Computed values

Task: estimate the DFT (r2SCAN) result for Ca₂Pd₃SnGe₄ (space group P4̄m2).
Answer: density of states at the Fermi level with spin-orbit coupling 0.33 per eV per atom

Task: estimate the hybrid DFT (HSE06) result for c-Zr3N4 (space group I-43d) (+2% biaxial strain in the (001) plane, other dimensions held).
Answer: calculated direct gap Eg,dir 1.562 eV, strain energy per atom 12.33 meV per atom and direction-averaged in-plane stress σip (positive for tension) 8.000 GPa
In experiments on unstrained Zr3N4 (cubic (c-Zr3N4), I-43d), the band gap is 1.6 eV.

Task: estimate the HSE06 with spin-orbit coupling where it matters, averaged at 300 K, over all directions result for BaAs2P (space group C2/m) (carriers: holes).
Answer: avg. mh* at the HSE06 level 0.56 m_0

Q: What does r2SCAN+rVV10 give for AgPb2NpS5 (space group Cmc21)?
A: The energy above hull (E_hull) is 70 meV per atom, the E_coh is 4.17 eV atom⁻¹, the ρ_calc is 7.01 g/cm³ and the DFT+SOC formation energy is -0.822 eV atom⁻¹.

Q: What does BEEF-vdW give for Cd3ZnSe4 (space group R3m)?
A: The V/N is 28.9 Å3/atom.

Task: estimate the DFT (r2SCAN) result for PtBe₅ (space group F4̄3m) (remark: without LO-TO splitting).
Answer: highest phonon wavenumber at q = 0 (without LO–TO splitting) 888 cm^-1

Task: estimate the DFT (r2SCAN) result for CaSi on AlGaAs2(001).
Answer: γ_int -0.45 J m-2

Q: What does r2SCAN+rVV10 give for I4/mcm TiSb2(101) on P21/c ZrO2(110), fit 2?
A: The shortest interatomic distance across the interface is 1.96 Å and the interfacial dipole energy is 1.63 eV.

Q: What does DFT (r2SCAN) give for BaCu₂GeS₄ (space group P3₁21)?
A: The S c-axis RMS displacement at 298 K is 0.092 Å and the root mean square atomic displacement (S, ⊥ c, 298 K) is 0.093 Å.

Q: What does r2SCAN+U+rVV10 give for NiMnI₄ (space group R3̄m)?
A: The size of the spin moment per nickel atom with spin-orbit interaction included is 1.53 μB, the size of the spin moment per manganese atom with spin-orbit interaction included is 4.60 μB, the size of the spin moment per iodine atom with spin-orbit interaction included is 0.11 μB and the net spin magnetisation including spin-orbit coupling is 3.01 μB per formula unit.

Task: estimate the HSE06 + SOC result for valence-band holes in chalcopyrite LiAlTe₂.
Answer: (PF/τ)_max (300 K, abs(S) ≥ 100 μV/K) 6.7 ×10¹⁰ W/(m K² s)

Q: What does DFT (r2SCAN) give for Ce₂VCdAs₂O₂ (space group P4̄m2)?
A: The E_coh is 5.09 eV atom⁻¹ and the ρ_calc is 6.79 g/cm³.

Q: What does r2SCAN+rVV10 give for RbDyZnTe3 (space group Cmcm)?
A: The shortest Zn–Te bond length is 2.63 Å, the shortest Dy–Te bond length is 3.07 Å and the shortest Rb–Te bond length is 3.65 Å.

Task: estimate the r2SCAN+U result for Li2UCl6 (space group P-31m).
Answer: energy above hull (E_hull) 10 meV per atom and ρ_calc 3.62 g/cm³

Task: estimate the r2SCAN+rVV10 result for a Fm3̄m Co₂MnSi(110)/Pnma Bi₂S₃(100) stack.
Answer: shortest interatomic distance across the interface 2.20 Å and interfacial dipole energy 0.229 eV

Q: What does DFT (r2SCAN) give for Ca₅Au₄Bi (space group P4/mmm)?
A: The Ca 3d partial density of states at the Fermi level per eV per Ca atom is 0.51, the Au 5d partial density of states at the Fermi level per eV per Au atom is 0.042, the Bi 6s partial density of states at the Fermi level per eV per Bi atom is 0.030 and the Bi 6p partial density of states at the Fermi level per eV per Bi atom is 0.48.

Q: What does r2SCAN+rVV10 give for IrF₃ (space group C2/m)?
A: The ΔEf is -1.44 eV atom⁻¹.
In experiments on IrF3 (R-3c), the formation enthalpy is -1.312 eV/atom (0 K).

Q: What does r2SCAN+rVV10 give for ZrGeTeSe3 (space group Cmc21)?
A: The mh* (DOS) is 0.69 m_0, the NV (300 K) is 1.4e+19 cm^-3 and the ΔE(VB1–VB2) is 0.48 eV.

Task: estimate the hybrid DFT (HSE06) result for (H3O)2(NO2)(NO3)3 (space group P21).
Answer: calculated min. direct gap 4.88 eV

Q: What does DFT (r2SCAN) give for ThOs₂Ge₂ (space group I4/mmm)?
A: The modulus of the germanium nuclear quadrupole coupling e²Qq/h is 27.1 MHz and the highest nuclear quadrupole resonance frequency of germanium is 4.52 MHz.

Task: estimate the r2SCAN+rVV10 result for BiZnO2I (space group P21/m).
Answer: electron effective mass m* 0.78 m_0

Task: estimate the r2SCAN+rVV10 result for Rb₂LuScS₄ (space group P3̄m1) (temperature: 600 K).
Answer: ω at 50% κph accumulation 59 cm^-1 and ω at 90% κph accumulation 169 cm^-1

Q: What does DFT (r2SCAN) give for Zr₃Pd₃Zn₂ (space group P6₃/mcm)?
A: The imaginary part of the dielectric constant due to interband transitions at 0.5 eV is 62, the imaginary part of the dielectric constant due to interband transitions at 0.75 eV is 45, the imaginary part of the dielectric constant due to interband transitions at 1 eV is 44, the imaginary part of the dielectric constant due to interband transitions at 1.25 eV is 33, the imaginary part of the dielectric constant due to interband transitions at 1.5 eV is 25 and the imaginary part of the dielectric constant due to interband transitions at 2 eV is 24.

Task: estimate the PET-OMAD-S (machine-learned potential) result for TaRu₂In (space group Fm3̄m) (remark: without LO-TO splitting).
Answer: highest phonon wavenumber at q = 0 (without LO–TO splitting) 222 cm^-1